DFT results

| Formula | Symmetry | experiment | Theory | K0 [GPa] |
|---|---|---|---|---|
| orthorhombic MgFe2O4 | #74 | MgFe2O4 (alloy, Fd-3m): bulk modulus = 176.3 GPa (ultrasonics at 300 MPa) | PBE+U | 162 |